- trigonal In2Pb2S3Po2 (P-3m1, No. 164), (0001) in-plane biaxial strain of +2.4%: BEEF-vdW V/N 31.1 Å^3/atom
- cubic Al3Co20B6 (Fm-3m, No. 225), (100) surface, terminated by a half layer of Al, with B beneath: DFT-r2SCAN m_loc of the uppermost Co sites 1.87 μB
- α-MnS: DFT-r2SCAN (remark: without LO-TO splitting) top zone-centre optical mode 177 cm⁻¹; vs measured: highest zone-centre phonon = 185 cm⁻¹ (rock salt, infrared reflectance)
- TiIBr (Pmn21): DFT-HSE06 magnitude of the largest Ti magnetic moment within atomic spheres 1.61 μB
- cubic Nb3CrSr4O12 (Im-3m, No. 229): DFT-HSE06 calculated bandgap Eg for a single spin orientation 3.90 eV
- rhombohedral OsK4O6 (R-3c, No. 167): DFT-r2SCAN E_above_hull 0.0 meV atom⁻¹, atomisation energy per atom 4.16 eV atom⁻¹, mass density 3.94 g cm⁻³, SOC-corrected formation energy -1.565 eV atom⁻¹
- orthorhombic TiFr3F6 (Immm, No. 71): r2SCAN+U V/N 22.9 Å^3/atom
- hexagonal Zn6Au4La (P-6m2, No. 187): DFT-r2SCAN average QTAIM atomic volume of La 22.4 Å³, average QTAIM atomic volume of Au 23.3 Å³, average QTAIM atomic volume of Zn 13.7 Å³